Compound & Space group & Case & Theory & Remark & Result & experiment \\
\hline
Fe$_{3}$Ni$_{7}$ & C2/m & +1.5% biaxial strain in the (001) plane & HSE06 hybrid DFT & - & net spin moment 1.55 μB/atom & unstrained Fe0.3Ni0.7 (alloy, Fm-3m): saturation moment per atom 1.26 μB (magnetisation) \\
Zr$_{5}$AgSb$_{3}$(0001) surface & P6$_{3}$/mcm & top layer Zr$_{2}$Ag, then Zr$_{3}$Sb$_{3}$ & r2SCAN meta-GGA & - & work function 3.18 eV & - \\
Rb2CaMgSb2 & P-4m2 & -1% uniaxial strain along [001] & GW (G0W0 from PBEsol) & - & computed E$_{gap}$ 1.85 eV & - \\
ZrCuZnSn & Pmmm & - & r2SCAN meta-GGA & - & formation energy per atom -0.30 eV atom⁻¹ & - \\
InPS4 & I-4 & Zn on In's site, in the growth that favours it most & r2SCAN with HSE06 band edges & - & charge-state +3 formation energy (E$_{F}$ at the VB maximum) 1.59 eV; charge-state +2 formation energy (E$_{F}$ at the VB maximum) 0.98 eV; charge-state +1 formation energy (E$_{F}$ at the VB maximum) 0.81 eV; charge-state 0 formation energy (E$_{F}$ at the VB maximum) 1.09 eV; charge-state -1 formation energy (E$_{F}$ at the VB maximum) 1.84 eV & - \\
Sc6PTe3Se2 & C2/m & - & r2SCAN meta-GGA & - & Sc-3d N(E$_{F}$) per eV per Sc atom 0.94; P-3p N(E$_{F}$) per eV per P atom 0.016; Te-5s N(E$_{F}$) per eV per Te atom 0.002; Te-5p N(E$_{F}$) per eV per Te atom 0.058; Se-4p N(E$_{F}$) per eV per Se atom 0.035 & - \\
WI$_{2}$Cl$_{2}$ & Cmmm & - & r2SCAN+U+rVV10 & - & μ_W 1.27 μB & - \\
TiVB$_{6}$ & Cm & - & DFT-LDA & - & DOS within ~0.2 eV of E$_{F}$ 0.228 states/eV per atom & - \\
ZrPtGa & P63/mmc & +1.5% uniaxial strain along [11-20] & PET-MAD-S 1.6 (machine-learned potential) & - & lowest ω$_{opt}$(Γ) (< 0 if imaginary) -54.56 cm^-1 & - \\
Ba$_{3}$Sr$_{2}$Ag$_{3}$ & Cmcm & - & r2SCAN meta-GGA & - & density of states at the Fermi level 0.76 per eV per atom & - \\
amorphous WNi (atomic ratio W:Ni = 73:27) & - & - & r2SCAN meta-GGA & a learned potential made the glass; some cells are partly ordered; not converged & Seebeck coefficient at 300 K 3.2 μV K⁻¹ & - \\
CuMn2NbO6 & R3 & - & DFT (PBEsol) & - & bulk modulus 128 GPa & - \\
Ru$_{7}$Pt & Fmm2 & +2% uniaxial strain along [010] & PET-MAD-S 1.6 (machine-learned potential) & - & E$_{strain}$ 7.767 meV atom⁻¹; uniaxial tensile stress (negative in compression) 8.916 GPa & - \\
cuprite (Cu$_{2}$O) & - & Mg–Na defect pair (Mg$_\text{Cu}$–Na$_\text{Cu}$) & HSE06 hybrid DFT & the host may rearrange around Mg_Cu–Na_Cu(-1); shallow levels aren't counted & lowest stable charge state -1 e & - \\
BaGe$_{4}$O$_{9}$ & P321 & conduction-band electrons & r2SCAN + spin-orbit coupling & - & maximum power factor per unit relaxation time (PF/τ) at 300 K 2.6 ×10¹⁰ W/(m K² s); maximum power factor per unit relaxation time (PF/τ) at 600 K 7.0 ×10¹⁰ W/(m K² s); maximum power factor per unit relaxation time (PF/τ) at 900 K 13 ×10¹⁰ W/(m K² s) & - \\
wurtzite GeSi & P63mc & - & r2SCAN meta-GGA & - & phonon cut-off frequency ν$_{max}$ 413 cm^-1; ⟨ω$_{ph}$⟩ 264 cm^-1; Debye characteristic temperature from the first moment of the phonon spectrum 506 K; width of the largest phonon bandgap 98 cm^-1; zero-point energy (ZPE) 49.0 meV atom⁻¹; specific isochoric heat capacity c$_{v}$ at T = 298 K 0.424 J g⁻¹ K⁻¹ & - \\
tetragonal LaTiNbIr2 intermetallic & No. 119 & - & r2SCAN meta-GGA & - & bulk modulus 152 GPa & - \\
PuAmO$_{3}$ & Pnma & - & HSE06 hybrid DFT & HSE06 closes the semilocal gap, though in our runs on magnetic salts it nearly always widened so narrow a gap, so its electrons may have settled in another state & computed bandgap E$_{g}$ for a single spin orientation 5.64 eV & - \\
Mg$_{2}$Al$_{2}$S$_{5}$ & P-3m1 & at 600 K & r2SCAN+rVV10 & - & lattice component of thermal conductivity (κ$_{l}$) 5.0 W/mK; κ$_{L}$ (isotopically pure) 5.0 W/mK; lattice contribution to the thermal conductivity with 100 nm grains 3.9 W/mK; phononic thermal diffusivity 2.5 mm²/s; volumetric specific heat at constant volume 2.01 MJ/(m³ K); anharmonic phonon linewidth as a percentage of phonon frequency (weighted by heat capacity) 3.0 & - \\
NbWMo2 & P4/mmm & - & DFT (PBEsol) & - & V/N 15.9 Å^3/atom & - \\
BaRhPdAs2 & I-4m2 & - & r2SCAN meta-GGA & - & principal component of the electric field gradient at the barium site -5.30 ×10²¹ V/m²; η of the EFG at Ba 0.00; magnitude of C$_{Q}$(Ba) 30.3 MHz; highest nuclear quadrupole resonance frequency of barium 15.1 MHz; principal component of the electric field gradient at the rhodium site 2.05 ×10²¹ V/m²; η of the EFG at Rh 0.00 & - \\
Ca$_{2}$ZnF$_{6}$ & P-3m1 & - & r2SCAN meta-GGA & without LO-TO splitting & highest Γ-point phonon frequency 511 cm^-1 & - \\
CaYIrGa & Amm2 & Mössbauer signal from 193Ir nuclei & r2SCAN meta-GGA & - & Ir isomer shift relative to Ir metal 1.69 mm/s & - \\
FrAs$_{4}$O$_{6}$Cl & P6/mmm & - & r2SCAN+rVV10 & - & 4s orbital population per As atom (occupied states) 1.4; occupied As 4s band centre relative to the VBM -7.08 eV; 4p orbital population per As atom (occupied states) 1.7; occupied As 4p band centre relative to the VBM -4.14 eV; 2p orbital population per O atom (occupied states) 4.9; occupied O 2p band centre relative to the VBM -3.63 eV & - \\
Eu(OH)Cl & P6$_{3}$mc & - & r2SCAN meta-GGA & - & average QTAIM atomic volume of Eu 19.9 Å3; average QTAIM atomic volume of O 17.5 Å3; average QTAIM atomic volume of H 2.7 Å3; average QTAIM atomic volume of Cl 31.8 Å3 & - \\
La2TiRh3P4 & P-4m2 & - & r2SCAN meta-GGA & metallic, and in good metals electrons carry most of the heat & K/μ 2.20; longitudinal speed of sound 5.62 km/s; transverse elastic wave velocity v$_{t}$ 2.99 km/s; average sound velocity 3.34 km/s; Debye temperature (Θ$_{D}$) 383 K; minimum lattice thermal conductivity κ$_{min}$ 0.96 W/mK & - \\
RuCuZn$_{2}$(114) surface & I4/mmm & - & r2SCAN meta-GGA & - & work function 4.69 eV & - \\
BaZnIn$_{3}$ & I4mm & - & vdW-DF2 & - & lowest ω$_{opt}$(Γ) (< 0 if imaginary) 32.19 cm^-1 & - \\
Ga$_{4}$GeAs$_{2}$Te & I-42m & - & r2SCAN+rVV10 & - & net spin moment 0.00 μB/atom & - \\
Mg$_{5}$Ga$_{4}$Sn & P4/mmm & - & r2SCAN meta-GGA & - & imaginary part of the dielectric constant due to interband transitions at 0.5 eV 58; imaginary part of the dielectric constant due to interband transitions at 0.75 eV 25; imaginary part of the dielectric constant due to interband transitions at 1 eV 42; imaginary part of the dielectric constant due to interband transitions at 1.25 eV 14; imaginary part of the dielectric constant due to interband transitions at 1.5 eV 7.0; imaginary part of the dielectric constant due to interband transitions at 2 eV 15 & - \\
C$_{15}$H$_{15}$NO$_{5}$ & P-1 & - & r2SCAN+rVV10 & - & energy above the convex hull 211 meV atom⁻¹; cohesive energy of the solid 5.01 eV atom⁻¹; ρ 1.49 g/cm³ & - \\
β-pyrochlore CsW$_{2}$O$_{6}$ & - & - & r2SCAN meta-GGA & - & abs(m$_{spin}$) on W (SOC) 0.20 μB; spin contribution to the total magnetic moment with SOC 0.87 μB per formula unit & - \\